Values from experiment

- Mg7P2H8O16 (P21/c, Z = 2, diffraction): unit-cell volume (experimental) 587.2 Å³, or 8.90 Å³ per atom
- Lu3Co29Si4B10 (P4/nmm, Z = 2, diffraction): unit-cell volume (experimental) 977.5 Å³, or 10.63 Å³ per atom
- C11H8Br2 (P21, 42 atoms per cell, 150 K, diffraction): unit-cell volume (experimental) 519.7 Å³, or 12.37 Å³ per atom
- Cu3As2O8 (P21/c, Z = 2, diffraction): unit-cell volume (experimental) 308 Å³, or 11.85 Å³ per atom
- C4H5N2O (P21/c, Z = 4, 133 K, diffraction): unit-cell volume (experimental) 428.1 Å³, or 8.92 Å³ per atom
- Rb3TlF6 (I4/mmm, 20 atoms per cell, diffraction): unit-cell volume (experimental) 402.1 Å³, or 20.11 Å³ per atom
- YbGa2 (P63/mmc, Z = 2, 293 K, diffraction): unit-cell volume (experimental) 123.6 Å³, or 20.60 Å³ per atom
- EuBRh3 (Pm-3m, Z = 1, diffraction): unit-cell volume (experimental) 73.45 Å³, or 14.69 Å³ per atom
- NiZn (β, CsCl (B2) type, Pm-3m, Z = 1, high-temperature phase, near-equiatomic, not retained by quenching, X-ray diffraction): unit-cell volume (experimental) 24.74 Å³, or 12.37 Å³ per atom
- LaCo2B2 (I4/mmm, Z = 2, 300 K, synchrotron powder XRD): unit-cell volume (experimental) 133.1 Å³, or 13.31 Å³ per atom
- Tl2BiP2S7 (C2/c, 96 atoms per cell, 175 K, diffraction): unit-cell volume (experimental) 2429 Å³, or 25.30 Å³ per atom
- LaSe (Fm-3m, 8 atoms per cell, diffraction): unit-cell volume (experimental) 221.2 Å³, or 27.65 Å³ per atom